Compound & Space group & observed & Method & Result \\
\hline
CrZr6As2 & P-62m & - & r²SCAN & shear modulus of elasticity 61.4 GPa; E-modulus 155 GPa; Poisson coefficient 0.26; volumetric mass density 6.91 g/cm3; K 106 GPa; universal elastic anisotropy (AU) 0.28 \\
In3AsSe3 & Pmn21 & - & r²SCAN+rVV10 & shear modulus of elasticity 15.3 GPa; E-modulus 39.6 GPa; Poisson coefficient 0.29; volumetric mass density 5.34 g/cm3; K 31.6 GPa; universal elastic anisotropy (AU) 2.2 \\
24R-SiC & - & SiC (2H wurtzite, P63mc): density = 3.2 g/cm³ (single crystal, X-ray density, X-ray diffraction); SiC (phase not stated): shear modulus = 183 GPa (ceramic, pressureless sintered, density 3163 kg/m3), Young's modulus = 450 GPa (bulk form); SiC (zinc blende (3C, beta), F-43m): bulk modulus = 225 GPa (quoted earlier experiment); SiC (α, P63mc): Poisson's ratio = 0.16 (ceramic, sintered) & r²SCAN & shear modulus of elasticity 203 GPa; E-modulus 469 GPa; Poisson coefficient 0.16; volumetric mass density 3.22 g/cm3; K 228 GPa; universal elastic anisotropy (AU) 0.13 \\
SmKF4 & Pnma & - & r²SCAN & shear modulus of elasticity 33 GPa; E-modulus 86 GPa \\
Cr3Mg2N5 & R-3m & - & r²SCAN & shear modulus of elasticity 152 GPa; E-modulus 373 GPa \\
Ba5GeBr4 & I4/m & - & r²SCAN & shear modulus of elasticity 13 GPa; E-modulus 34 GPa \\
MgSc3B4H & P3m1 & - & r²SCAN & shear modulus of elasticity 73 GPa; E-modulus 180 GPa \\
α-VAgO3 & - & - & r²SCAN+U & shear modulus of elasticity 10 GPa; E-modulus 27 GPa \\
Ni5Sc & P6/mmm & - & r²SCAN & shear modulus of elasticity 85.6 GPa; E-modulus 221 GPa; Poisson coefficient 0.29; volumetric mass density 7.50 g/cm3; K 177 GPa; universal elastic anisotropy (AU) 0.15 \\
Ni3Si & Pm-3m & Young's modulus = 139.3 GPa & r²SCAN & shear modulus of elasticity 117 GPa; E-modulus 302 GPa \\
Mo2ScFeMg2O8 & Pmma & - & r²SCAN+U & shear modulus of elasticity 66 GPa; E-modulus 175 GPa \\
YRhGe2 & Cmcm & - & r²SCAN & shear modulus of elasticity 32 GPa; E-modulus 87 GPa \\
In2MgCu2S5 & Cm & - & r²SCAN & shear modulus of elasticity 25 GPa; E-modulus 67 GPa \\
SnTl2S3 & C2/m & density = 6.34 g/cm³ (monoclinic) & r²SCAN+rVV10 & shear modulus of elasticity 10.6 GPa; E-modulus 28.2 GPa; Poisson coefficient 0.33; volumetric mass density 6.36 g/cm3; K 25.6 GPa; universal elastic anisotropy (AU) 4.2 \\
AuNi2Sc & P4/mmm & - & r²SCAN & shear modulus of elasticity 72.9 GPa; E-modulus 190 GPa; Poisson coefficient 0.30; volumetric mass density 10.6 g/cm3; K 161 GPa; universal elastic anisotropy (AU) 0.26 \\
MoNa3O4F & Pnma & - & r²SCAN & shear modulus of elasticity 22.1 GPa; E-modulus 55.7 GPa; Poisson coefficient 0.26; volumetric mass density 3.10 g/cm3; K 36.8 GPa; universal elastic anisotropy (AU) 0.35 \\
β-Ca3N2 & - & - & r²SCAN+rVV10 & shear modulus of elasticity 41 GPa; E-modulus 106 GPa \\
Ru4CuPb3O14 & R-3m & - & r²SCAN & shear modulus of elasticity 94 GPa; E-modulus 235 GPa \\
Ag2CuSc3 & P4/mmm & - & r²SCAN & shear modulus of elasticity 37.8 GPa; E-modulus 99.6 GPa; Poisson coefficient 0.32; volumetric mass density 6.06 g/cm3; K 91.1 GPa; universal elastic anisotropy (AU) 0.48 \\
In2MnAgTe4 & Fmm2 & - & r²SCAN+rVV10 & shear modulus of elasticity 9.9 GPa; E-modulus 27.1 GPa; Poisson coefficient 0.37; volumetric mass density 5.59 g/cm3; K 28.4 GPa; universal elastic anisotropy (AU) 2.9 \\
Co5Ti3 & Cmmm & - & r²SCAN & shear modulus of elasticity 81.1 GPa; E-modulus 210 GPa; Poisson coefficient 0.30; volumetric mass density 7.23 g/cm3; K 172 GPa; universal elastic anisotropy (AU) 0.15 \\
Zn4TiSc5 & P4/mmm & - & r²SCAN & shear modulus of elasticity 46.6 GPa; E-modulus 117 GPa; Poisson coefficient 0.25; volumetric mass density 4.65 g/cm3; K 79.4 GPa; universal elastic anisotropy (AU) 1.5 \\
Pt2RhSi6 & Immm & - & r²SCAN & shear modulus of elasticity 33 GPa; E-modulus 93 GPa \\
NdKTe2 & R-3m & - & r²SCAN & shear modulus of elasticity 18 GPa; E-modulus 44 GPa \\
LiLu2CH3 & P63/mmc & - & r²SCAN & shear modulus of elasticity 61 GPa; E-modulus 143 GPa \\
Hf2C & R-3m & - & r²SCAN & shear modulus of elasticity 56.5 GPa; E-modulus 150 GPa; Poisson coefficient 0.32; volumetric mass density 12.5 g/cm3; K 141 GPa; universal elastic anisotropy (AU) 5.7 \\
Ge5F12 & P21/c & - & r²SCAN+rVV10 & shear modulus of elasticity 15.3 GPa; E-modulus 36.6 GPa; Poisson coefficient 0.20; volumetric mass density 4.07 g/cm3; K 19.8 GPa; universal elastic anisotropy (AU) 1.0 \\
IrMoNbHf & F-43m & - & r²SCAN & shear modulus of elasticity 108 GPa; E-modulus 279 GPa; Poisson coefficient 0.30; volumetric mass density 13.8 g/cm3; K 229 GPa; universal elastic anisotropy (AU) 0.35 \\
Cr2Y2C3 & C2/m & - & r²SCAN & shear modulus of elasticity 77.7 GPa; E-modulus 200 GPa; Poisson coefficient 0.28; volumetric mass density 5.59 g/cm3; K 154 GPa; universal elastic anisotropy (AU) 0.63 \\
AuTi3O & Pm-3m & - & r²SCAN & shear modulus of elasticity 82.6 GPa; E-modulus 215 GPa; Poisson coefficient 0.30; volumetric mass density 8.50 g/cm3; K 179 GPa; universal elastic anisotropy (AU) 0.01 \\
ScCoTe & F-43m & - & PBEsol & shear modulus of elasticity 74 GPa; E-modulus 186 GPa \\
Sn2ThO6 & C2/m & - & r²SCAN & shear modulus of elasticity 62 GPa; E-modulus 164 GPa \\